{"formula": "V₄SiSb₂", "sg": "I4/mcm", "xc": "r2SCAN meta-GGA", "logarithmic volume derivative of the magnetic moment": 2.81, "bulk modulus −V(∂P/∂V) [GPa]": 88.2}
{"formula": "PtCoZr₄", "sg": "I422", "xc": "r2SCAN meta-GGA", "logarithmic volume derivative of the magnetic moment": 4.26, "bulk modulus −V(∂P/∂V) [GPa]": 123}
{"formula": "VSe2", "sg": "P21/m", "xc": "r2SCAN+rVV10", "logarithmic volume derivative of the magnetic moment": 0.46, "bulk modulus −V(∂P/∂V) [GPa]": 33.7, "lab value": "VSe2 (1T trigonal, P-3m1): bulk modulus = 46.5 GPa (300 K, high-pressure powder x-ray diffraction)"}
{"formula": "CuNi₄Sc", "sg": "F4̄3m", "xc": "r2SCAN meta-GGA", "logarithmic volume derivative of the magnetic moment": 17.4, "bulk modulus −V(∂P/∂V) [GPa]": 160}
{"formula": "CrMn2Pt", "sg": "P4/mmm", "xc": "r2SCAN meta-GGA", "logarithmic volume derivative of the magnetic moment": 0.67, "bulk modulus −V(∂P/∂V) [GPa]": 130}
{"formula": "Ca2Ni15Zn2", "sg": "R-3m", "xc": "r2SCAN meta-GGA", "logarithmic volume derivative of the magnetic moment": 1.30, "bulk modulus −V(∂P/∂V) [GPa]": 148}
{"formula": "InCaF₆", "sg": "Fm3̄m", "xc": "r2SCAN meta-GGA", "logarithmic volume derivative of the magnetic moment": 0.03, "bulk modulus −V(∂P/∂V) [GPa]": 54.8}
{"formula": "ZnNi₄Co₂", "sg": "C2/m", "xc": "r2SCAN meta-GGA", "logarithmic volume derivative of the magnetic moment": 0.67, "bulk modulus −V(∂P/∂V) [GPa]": 200}
{"formula": "CoAu4Zn5", "sg": "P4/mmm", "xc": "r2SCAN meta-GGA", "logarithmic volume derivative of the magnetic moment": 0.92, "bulk modulus −V(∂P/∂V) [GPa]": 135}
{"formula": "AgRhO3", "sg": "Pmma", "xc": "r2SCAN meta-GGA", "logarithmic volume derivative of the magnetic moment": 10.5, "bulk modulus −V(∂P/∂V) [GPa]": 162}
{"formula": "Mn5Ga3", "sg": "Cmmm", "xc": "r2SCAN meta-GGA", "logarithmic volume derivative of the magnetic moment": 0.97, "bulk modulus −V(∂P/∂V) [GPa]": 78.4}
{"formula": "VFe6Al5", "sg": "C2/m", "xc": "r2SCAN meta-GGA", "logarithmic volume derivative of the magnetic moment": 3.41, "bulk modulus −V(∂P/∂V) [GPa]": 109}